First-principles data

Q: What does r²SCAN+U give for a random substitutional alloy of Mg0.375Ni0.625MoO4 (P2/c)?
A: The solid-solution interaction parameter W is 0.021 eV per shared site, the theoretical density is 5.31 g/cc and the excess volume over the linear Vegard interpolation between end members is -0.1 %.

Task: estimate the r²SCAN+rVV10 result for AlSrKOx glass (Al:Sr:K = 63:21:16) (remark: a learned potential made the glass).
Answer: average BEC of Al 2.47 e, average BEC of K 1.18 e, average BEC of O -1.82 e and average BEC of Sr 2.37 e

Task: estimate the r²SCAN+rVV10 result for SrCuPS4 (I-4).
Answer: strontium electric field gradient (V_zz) 5.51 ×10²¹ V/m², asymmetry parameter η of the Sr EFG tensor 0.00, Sr NQCC (absolute value) 40.6 MHz, highest NQR transition frequency for Sr 6.77 MHz, copper electric field gradient (V_zz) 1.94 ×10²¹ V/m² and asymmetry parameter η of the Cu EFG tensor 0.00

Q: What does HSEsol give for Ta2CrIr (P4/mmm) (at 8 GPa)?
A: The volume is 14.5 Å³/atom.

Task: estimate the r²SCAN+rVV10 result for Ba6BiSb2As (P21/c).
Answer: E above hull 78 meV atom⁻¹, E_coh 3.66 eV per atom, theoretical density 4.87 g/cc and formation energy per atom including spin-orbit coupling -1.209 eV per atom

Q: What does r²SCAN+rVV10 shifted to the HSE06 gap give for SrSnBr4 (C2/m)?
A: The E_onset (direct absorption, α = 1/μm) is 3.40 eV, the computed absorption edge offset above E_g is 0.23 eV, the E_onset (direct absorption, α = 10/μm) is 4.12 eV, the direct optical absorption coefficient α at λ = 589 nm is 0.00 per μm and the limiting efficiency of a 0.5-micrometre-thick solar cell based on the direct absorption spectrum is 1.6 %.

Task: estimate the r²SCAN+U result for SrCrF6 (C2/m).
Answer: E above hull 0.0 meV atom⁻¹ and theoretical density 4.21 g/cc

Q: What does hybrid DFT (HSE06) give for monoclinic silicon arsenide?
A: The computed E_g^dir is 1.64 eV and the computed electronic band gap E_g with SOC included is 1.52 eV.
Measurements on SiAs (C2/m) find a band gap of 1.45 eV (powder, diffuse reflectance).

Q: What does hybrid DFT (HSE06) give for Ta2NbWS6 (R3)?
A: The near-Fermi-level density of states (DOS, window half-width ≈ 0.2 eV) is 0.469 states/eV per atom.

Task: estimate the r²SCAN+rVV10 result for the interface between Bi(0001) and SrHfO3(001) (remark: this method failed a lab check: a work of adhesion's change between two substrates).
Answer: interfacial work of separation 0.420 J/m^2, work of adhesion (capped at twice the metal surface energy) 0.416 J/m^2 and wetting angle 70.2 degrees

Task: estimate the r²SCAN+rVV10 result for PtTa2S3Se3 (P3m1).
Answer: lowest Γ-point phonon frequency excluding acoustic modes (imaginary reported as negative) 18.99 1/cm

Q: What does SevenNet-0 (machine-learned potential) give for a neutral copper interstitial in In2Ga3As4Sb (Cm) (30-site supercell, all Δμ = 0 relative to the elemental phases)?
A: The E_f is 1.03 eV.

Q: What does r²SCAN+U give for Sr2MnTiO6 (Pm-3m)?
A: The E_f is -2.99 eV per atom.

Task: estimate the DFT (r2SCAN) result for nickel digermanide (NiGe2) (Cmcm).
Answer: incompressibility 91 GPa

Task: estimate the hybrid DFT (HSE06) result for CuAuSe4 (P21/m).
Answer: computed E_g^dir 1.15 eV, computed electronic band gap E_g with SOC included 0.51 eV and computed minimum direct band gap with spin-orbit coupling 1.17 eV
Experiment gives it an optical gap of 0.52 eV (roughly, at room temperature, by diffuse reflectance).

Task: estimate the r²SCAN+rVV10 result for TaV2Te6 (C2/m).
Answer: net magnetization 0.39 μB per atom